formula & symmetry & system & method & remark & work function [eV] & measured \\
\hline
Nb4W3Mo2 & P-3m1 & (10-10) surface, 15.6 Å film & GGA-PBEsol & - & 4.01 & - \\
(110)-oriented Ge2C surface & I41/amd, tetragonal & 11.0 Å film & HSE & - & 5.16 & - \\
(110)-oriented YRu2Zn20 surface & Fd-3m, cubic & terminated by 4.5 Zn (out of 5 Zn) over 2 Zn & r²SCAN & - & 4.29 & - \\
(110)-oriented ZrTc surface & Pm-3m, cubic & - & r²SCAN & - & 4.26 & - \\
HfTc2Sb & Fm-3m & (210) surface & r2SCAN+rVV10 & - & 3.99 & - \\
(110)-oriented Y2MgCu2 surface & P4/mbm, tetragonal & terminated by 2 Mg over Y & r²SCAN & - & 3.46 & - \\
(131)-oriented Zr6N5 surface & C2/m, monoclinic & - & r²SCAN & - & 2.59 & - \\
(100)-oriented Fe3CoB4 surface & Pm, monoclinic & terminated by half a layer of CoB over FeB & r²SCAN & - & 4.98 & - \\
(100)-oriented TiRh4Ga3 surface & P4/mmm, tetragonal & terminated by TiRh2Ga over Rh2Ga2 & r²SCAN & - & 4.71 & - \\
(110)-oriented LaPt2Ge2 surface & P21/c, monoclinic & - & r²SCAN & - & 3.11 & - \\
(111)-oriented V6SiSb surface & Pm-3, cubic & terminated by half a layer of Si over 3 V & r²SCAN & - & 4.02 & - \\
(001)-oriented Th4NiC2N2 surface & I4/mmm, tetragonal & no spin & r²SCAN & - & 2.05 & - \\
(110)-oriented NdHf3S6 surface & I41/amd, tetragonal & - & r²SCAN & - & 3.52 & - \\
TiMnIrGe & F-43m & (110) surface, 8.4 Å film & HSE & doubtful & 4.46 & - \\
TiTe2 & R-3m & sheet, 1 layer & DFT-LDA & doubtful & 5.16 & TiTe2 (1T-CdI2 type, P-3m1): work function 5.5 eV ((001) face, very-low-energy electron diffraction) \\
V5Cr4Ni & P4/mmm & (101) surface, 11.3 Å film & HISS & - & 3.56 & - \\